α-CdSO4 (Pmn21): calculated and measured properties

### Formation energy
| source | value | notes |
|---|---|---|
| HSE06+D3 | -1.489 eV/atom | calculated |
| DFT (PBE) | -1.338 eV/atom | calculated |
| DFT (PBEsol) | -1.443 eV/atom | calculated |
| MS2 | -1.379 eV/atom | calculated |
| HSEsol | -1.522 eV/atom | calculated |
| r²SCAN+D3 | -1.564 eV/atom | calculated |
| r²SCAN+rVV10 | -1.585 eV/atom | calculated |
| hybrid DFT (HSE06) | -1.442 eV/atom | calculated |
| DFT-LDA | -1.669 eV/atom | calculated |
| DFT (r2SCAN) | -1.533 eV/atom | calculated |
| PBE0 | -1.449 eV/atom | calculated |
| optB88-vdW | -1.459 eV/atom | calculated |
| PET-OMat (a learned potential that was trained on PBE), at its own relaxed structure and not DFT's | -1.35 eV/atom | calculated |
| MACE-MPA-0 (machine-learned potential) | -1.544 eV/atom | calculated |
| lab | -933.4 kJ/mol, or -1.612 eV/atom | formation enthalpy, single crystal, 298 K |
| lab | -935 kJ/mol, or -1.62 eV/atom | formation enthalpy, 298 K |

### Heat capacity at 300 K
| source | value | notes |
|---|---|---|
| DFT (PBEsol) | 102.3 J/(K mol CdSO4) | calculated |
| DFT (r2SCAN) | 101 J/(K mol CdSO4) | calculated |
| lab | 99.6 J/(mol K) | heat capacity, orthorhombic |
| lab | 100.4 J/(mol K) | heat capacity, single crystal |
| lab | 100 J/(mol K) | heat capacity, 298 K |

### Entropy at 300 K
| source | value | notes |
|---|---|---|
| DFT (PBEsol) | 126.5 J/(K mol CdSO4) | calculated |
| DFT (r2SCAN) | 123 J/(K mol CdSO4) | calculated |
| lab | 123 J/(mol K) | standard entropy, orthorhombic, 298 K |
| lab | 123.39 J/(mol K) | standard entropy, 298 K |

### Volume
| source | value | notes |
|---|---|---|
| vdW-DF-cx | 12.21 Å³/atom | calculated |
| r²SCAN+D3(BJ) | 12.05 Å³/atom | calculated |
| DFT (PBE) | 13.06 Å³/atom | calculated |
| PBE0 | 12.59 Å³/atom | calculated |
| MACE-MPA-0 (a learned potential that was trained on PBE), at its own relaxed structure and not DFT's | 12.84 Å³/atom | calculated |
| PET-MAD (a learned potential that was trained on r²SCAN), at its own relaxed structure and not DFT's | 12.26 Å³/atom | calculated |
| HSE06+D3 | 12.1 Å³/atom | calculated |
| hybrid DFT (HSE06) | 12.62 Å³/atom | calculated |
| BEEF-vdW | 13.26 Å³/atom | calculated |
| DFT (PBEsol) | 12.27 Å³/atom | calculated |
| revTPSS | 12.52 Å³/atom | calculated |
| DFT-LDA | 11.6 Å³/atom | calculated |
| PET-OMat (a learned potential that was trained on PBE), at its own relaxed structure and not DFT's | 13.06 Å³/atom | calculated |
| rVV10 | 12.53 Å³/atom | calculated |
| lab | 12.12 Å³/atom | diffraction |

### Density
| source | value | notes |
|---|---|---|
| DFT (PBEsol) | 4.703 g/cm³ | calculated |
| r²SCAN+rVV10 | 4.82 g/cm³ | calculated |
| hybrid DFT (HSE06) | 4.57 g/cm³ | calculated |
| rev-vdW-DF2 | 4.67 g/cm³ | calculated |
| DFT (r2SCAN) | 4.71 g/cm³ | calculated |
| r²SCANh | 4.74 g/cm³ | calculated |
| DFT (PBE) | 4.42 g/cm³ | calculated |
| lab | 4.69 g/cm³ | 293 K |
| lab | 4.691 g/cm³ | 293 K |
| lab | 4.7 g/cm³ | 288 K |